Benchmark for face-centered cubic Au

### Melting point
| source | value | notes |
|---|---|---|
| DFT (PBEsol) | 1080 K | calculated |
| r2SCAN meta-GGA | 814.7 K | calculated |
| measured | 1338 K | - |
| measured | 1336 K | 99.9% Au |

### C44
| source | value | notes |
|---|---|---|
| optB88-vdW | 27.05 GPa | calculated |
| r2SCAN meta-GGA | 26.5 GPa | calculated |
| rVV10 | 23.65 GPa | calculated |
| vdW-DF-cx | 35.5 GPa | calculated |
| EAM (force field) | 42.21 GPa | calculated |
| rev-vdW-DF2 | 31.34 GPa | calculated |
| HSE06 hybrid DFT | 35.3 GPa | calculated |
| SevenNet-0 (machine-learned potential) | 9.01 GPa | calculated |
| DFT (PBE) | 27.47 GPa | calculated |
| DFT (PBEsol) | 35.71 GPa | calculated |
| PBE0 | 35.1 GPa | calculated |
| BLYP | 8.25 GPa | calculated |
| DFT-LDA | 38.36 GPa | calculated |
| SCAN | 19.78 GPa | calculated |
| measured | 42 GPa | fcc |

### Density
| source | value | notes |
|---|---|---|
| DFT (PBE) | 18.22 g/cm³ | calculated |
| DFT-LDA | 19.64 g/cm³ | calculated |
| r2SCAN+rVV10 | 18.99 g/cm³ | calculated |
| revTPSS | 19.26 g/cm³ | calculated |
| DFT (PBEsol) | 19.24 g/cm³ | calculated |
| r2SCAN meta-GGA | 18.65 g/cm³ | calculated |
| measured | 19.32 g/cm³ | fcc, 273 K |
| measured | 19.3 g/cm³ | native gold |

### C11
| source | value | notes |
|---|---|---|
| r2SCAN meta-GGA | 169.7 GPa | calculated |
| SevenNet-l3i5 (machine-learned potential) | 154.2 GPa | calculated |
| HSEsol | 191 GPa | calculated |
| revPBE+D3 | 193 GPa | calculated |
| HSE06 hybrid DFT | 165 GPa | calculated |
| PBE+D3(BJ) | 180 GPa | calculated |
| vdW-DF2 | 102.7 GPa | calculated |
| DFT (PBEsol) | 193.4 GPa | calculated |
| CHGNet 0.3.0 (machine-learned potential) | 115.3 GPa | calculated |
| DFT-LDA | 213.4 GPa | calculated |
| PET-OMat-S (machine-learned potential) | 132.7 GPa | calculated |
| PET-MAD-S 1.6 (machine-learned potential) | 140.4 GPa | calculated |
| RPBE+D3 | 109.6 GPa | calculated |
| DFT (PBE) | 155.1 GPa | calculated |
| measured | 186 GPa | fcc, single crystal, 298 K |
| measured | 189 GPa | fcc |
| measured | 192.44 GPa | single crystal, 296.5 K |

### Poisson's ratio
| source | value | notes |
|---|---|---|
| revTPSS | 0.419 | calculated |
| r2SCAN meta-GGA | 0.442 | calculated |
| r2SCAN+D4 | 0.44 | calculated |
| revPBE | 0.436 | calculated |
| revPBE+D3 | 0.42 | calculated |
| DFT (PBEsol) | 0.434 | calculated |
| PBE+D3(BJ) | 0.425 | calculated |
| AM05 | 0.43 | calculated |
| DFT (PBE) | 0.435 | calculated |
| DFT-LDA | 0.438 | calculated |
| EAM (force field) | 0.422 | calculated |
| HSEsol | 0.426 | calculated |
| r2SCAN+D3 | 0.438 | calculated |
| HSE06 hybrid DFT | 0.425 | calculated |
| measured | 0.42 | hard drawn |
| measured | 0.44 | 293 K |
| measured | 0.422 | cast |
| measured | 0.412 | from Voigt-averaged single-crystal constants |

### Lattice constant a
| source | value | notes |
|---|---|---|
| revPBE | 4.187 Å | calculated |
| BEEF-vdW | 4.211 Å | calculated |
| r2SCAN meta-GGA | 4.126 Å | calculated |
| r2SCAN+rVV10 | 4.1 Å | calculated |
| PBE0 | 4.129 Å | calculated |
| HSE06+D3 | 4.056 Å | calculated |
| DFT-LDA | 4.047 Å | calculated |
| DFT (PBEsol) | 4.082 Å | calculated |
| revTPSS | 4.082 Å | calculated |
| DFT (PBE) | 4.156 Å | calculated |
| vdW-DF2 | 4.345 Å | calculated |
| AM05 | 4.079 Å | calculated |
| HSE06 hybrid DFT | 4.126 Å | calculated |
| SCAN | 4.092 Å | calculated |
| measured | 4.08 Å | fcc |
| measured | 4.079 Å | fcc, 298 K, X-ray diffraction |

### Shear modulus
| source | value | notes |
|---|---|---|
| rSCAN | 21 GPa | calculated |
| DFT (PBEsol) | 24.27 GPa | calculated |
| r2SCAN+rVV10 | 21.7 GPa | calculated |
| r2SCAN+D4 | 20.4 GPa | calculated |
| SevenNet-l3i5 (machine-learned potential) | 9.85 GPa | calculated |
| r2SCAN meta-GGA | 18.57 GPa | calculated |
| vdW-DF2 | 11.8 GPa | calculated |
| DFT-LDA | 25.53 GPa | calculated |
| HSE06+D3 | 32.6 GPa | calculated |
| DFT (PBE) | 19.12 GPa | calculated |
| HSE06 hybrid DFT | 23.4 GPa | calculated |
| EAM (force field) | 27.53 GPa | calculated |
| RPBE | 16.68 GPa | calculated |
| PET-MAD-S 1.6 (machine-learned potential) | 22.07 GPa | calculated |
| measured | 27 GPa | fcc |
| measured | 28 GPa | fcc, 293 K |
| measured | 28.5 GPa | polycrystal, hard drawn |
| measured | 28.2 GPa | polycrystal |

### Cohesive energy
| source | value | notes |
|---|---|---|
| DFT (PBE) | 3.05 eV/atom | calculated |
| r2SCAN meta-GGA | 3.42 eV/atom | calculated |
| r2SCAN+rVV10 | 3.81 eV/atom | calculated |
| measured | 3.8 eV per atom | heat of sublimation |
| measured | 368 kJ/mol, or 3.81 eV per atom | heat of sublimation |
| measured | 368.2 kJ/mol, or 3.816 eV per atom | enthalpy of atomisation |

### Young's modulus
| source | value | notes |
|---|---|---|
| DFT (PBE) | 54.86 GPa | calculated |
| PBE+rVV10L | 60.37 GPa | calculated |
| r2SCAN meta-GGA | 53.5 GPa | calculated |
| vdW-DF3-opt2 | 59 GPa | calculated |
| SevenNet-0 (machine-learned potential) | 23.45 GPa | calculated |
| r2SCAN+D4 | 58.9 GPa | calculated |
| PBE+D3 | 55.68 GPa | calculated |
| HSE06 hybrid DFT | 66.8 GPa | calculated |
| DFT (PBEsol) | 69.59 GPa | calculated |
| revPBE+D3 | 82.4 GPa | calculated |
| HSEsol | 76.8 GPa | calculated |
| optB86b-vdW | 61.42 GPa | calculated |
| MACE-MPA-0 (machine-learned potential) | 55.76 GPa | calculated |
| DFT-LDA | 73.37 GPa | calculated |
| measured | 78 GPa | 293 K |
| measured | 82.7 GPa | fcc |
| measured | 78.5 GPa | fcc, hard-drawn metal |

### Heat capacity at 300 K
| source | value | notes |
|---|---|---|
| PET-OMAD-S (machine-learned potential) | 25.78 J/(K mol Au) | calculated |
| r2SCAN meta-GGA | 26.18 J/(K mol Au) | calculated |
| DFT-LDA | 25.61 J/(K mol Au) | calculated |
| DFT (PBE) | 26.2 J/(K mol Au) | calculated |
| DFT (PBEsol) | 25.72 J/(K mol Au) | calculated |
| measured | 25.6 J/(mol K) | heat capacity, fcc, 293 K |
| measured | 25 J/(mol K) | heat capacity, fcc |